Si: silicon with 2 O and 1 Si added, structure fd5a9e by PBEsol => E − E_start -0.03 eV
Ba3Er4O9 in R32, rhombohedral by PET-OMat corrected by r²SCAN => abs(mean αL) over 300–1200 K 11.1 ppm/°C
Pb(AsF6)F3 in C2/c by r2SCAN => D_calc 4.57 g cm⁻³, formation energy with respect to competing phases 17 meV/atom, cohesive energy 3.36 eV atom⁻¹
YGaN2 in P3m1, trigonal, (0001)-plane biaxial strain: -3%, cell clamped out of plane by PBE => harmonic mean of the directional hole effective masses 2.357 mₑ, strain-induced change in total energy 23.74 meV/atom, mean in-plane stress σ∥ (positive = tensile) -8.761 GPa
Σ3(111) grain boundary in vanadium with segregated nickel by PBE => solute segregation energy ΔE_seg -0.349 eV per solute, embrittling potency of the solute -0.082 eV per solute, E_seg (weakest-bound solute) -0.349 eV, GB excess volume 0.459 Å
alpha-MgSO4 by the Bethe-Salpeter equation (on r²SCAN's bands) => BSE-calculated electron–hole binding energy of the lowest-lying spin-singlet exciton 1.149 eV, splitting between the lowest singlet and the lowest bright exciton 1116 meV, energy spacing from the lowest singlet exciton (S1) to the first nondark one 654 meV, singlet–triplet exchange splitting of the lowest exciton 473.1 meV
Mo by PBE => density of states within about 0.4 eV of the Fermi energy 0.652 states/eV per atom
HfNbN2 in P-6m2, hexagonal, lattice parameters set to TiNbN2 values by PBE => calculated bandgap 0.00 eV
ThAsN in P4/nmm, tetragonal by r²SCAN+rVV10 => flat-surface absorptance averaged over the solar spectrum 41 %, −Re(ε)/Im(ε) at a wavelength of 633 nm 1.57, 633 nm reflectivity 66 %
WNbCSi in P3m1, trigonal by PET-MAD-S 1.6 (machine-learned potential) => C44 183.1 GPa, polycrystalline Poisson's ratio ν (Hill average) 0.257, polycrystalline longitudinal elastic wave velocity vl 6.535 km s⁻¹, polycrystalline shear wave velocity 3.739 km s⁻¹, Debye temperature ΘD from the average sound velocity 524.1 K
CaPt2Ga2 in I4/mmm, wavelength: 633, thickness: 10 by PBEsol => smallest principal plasma frequency ħω_p 4.91 eV, middle principal plasma frequency normalised by the highest 1, 633 nm reflectivity 73 %, −Re(ε)/Im(ε) at a wavelength of 633 nm 1.26, color coordinate L* 83, a* 6
TlLuO2 in R-3m by r2SCAN => effective hole mass mh* along the direction of largest mass 2.25 mₑ, vertical energy spacing from the valence band edge to the next band below 0.63 eV, smallest splitting between the lowest and next conduction bands near the conduction band minimum 3.42 eV, minimum splitting between the top two valence bands near the VBM 0.53 eV
LaScO3 in P-6m2, hexagonal by PBE (remark: without LO-TO splitting) => ω_max(Γ) 633 cm⁻¹
MnHfF6 in Fm-3m, cubic by r2SCAN => D_calc 4.17 g cm⁻³, formation energy with respect to competing phases 1 meV/atom, cohesive energy 5.49 eV atom⁻¹ [measured: density 4.25 g/cm³ (X-ray density, X-ray powder diffraction)]
YTe2 in P4/nmm by r2SCAN => width of the spectral range with hyperbolic behavior 1.21 eV, C* 15, color coordinate L* 59, a* 6, yellowness (b*) -14, smallest principal plasma frequency ħω_p 0.24 eV
MoWTe4, nanosheet by r2SCAN => density of states within about 0.4 eV of the Fermi energy 0.201 states/eV per atom
Cu2PtCl4F2 in C2/m, monoclinic by HSE06 => calculated bandgap 2.63 eV
NiPt2Cu in P4/mmm, tetragonal by r2SCAN => largest atomic magnetic moment 0.94 μ_B, magnetisation μ0M 0.30 T, magnitude of the spin polarisation of the Fermi-level density of states 37 %, energy gain of the FM state over the most stable alternative spin configuration 5 meV per magnetic atom
GaMoO3 in R32 by r²SCAN+U => largest atomic magnetic moment 1.70 μ_B, magnetisation μ0M 0.00 T
FeSi in Pm-3m by the RPA on formation and cohesion (on PBEsol's orbitals) => formation energy in the random phase approximation -0.28 eV atom⁻¹, cohesive energy in the random-phase approximation 4.49 eV atom⁻¹ [measured: FeSi (P213): formation enthalpy -80.4 kJ/mol, or -0.417 eV/atom (298 K)]
t-ZrO2, (001) biaxial strain, ε = +1% by PBEsol => strain along the (001) plane normal -0.398 %
Cs2CuIrBr6 in Fm-3m, cubic by r²SCAN+rVV10 => net magnetization 0.00 μB/atom
tetragonal CsO2 by PBEsol => lowest Γ-point phonon frequency excluding acoustic modes (imaginary reported as negative) 129.9 cm⁻¹
hawleyite (CdS), (111)-plane biaxial strain: +2%, cell clamped out of plane by LDA => calculated smallest valence-to-conduction band gap at the same k-point 0.727 eV [measured: unstrained CdS (sphalerite, F-43m): band gap 2.4 eV]
PdSe in R-3m, rhombohedral by r²SCAN+rVV10 => exfoliation energy (E_exf) 43.6 meV/Å^2, exfoliation energy per unit area without the van der Waals term 21.5 meV/Å^2
ScGaH in Cmcm, orthorhombic by r2SCAN => formation enthalpy -0.63 eV atom⁻¹
Na2LiSe3 in Pm, monoclinic, spin-unpolarized by HSE06 => average volume per atom 24.4 A^3/atom
BaIn2Te4 in Cccm by r²SCAN+rVV10 => static dielectric constant κ 11.3
NbRuRhAl in P4mm, tetragonal by WC => density of states within about 0.2 eV of the Fermi energy 0.650 states/eV per atom, mean Fermi speed 4.080 10⁵ m/s
TlCrS2 in R3m, rhombohedral by r2SCAN => average volume per atom 20.7 A^3/atom [measured: volume 19.80 Å³/atom (diffraction)]
Ba4ZnTiOs2O12 in R-3m, rhombohedral by r²SCAN+U => net magnetization 0.00 μB/atom
Hg2ZnS3 in C2 by PBE => lowest Γ-point phonon frequency excluding acoustic modes (imaginary reported as negative) 33.82 cm⁻¹, average high-frequency dielectric constant 6.308, directionally averaged long-wavelength refractive index 2.512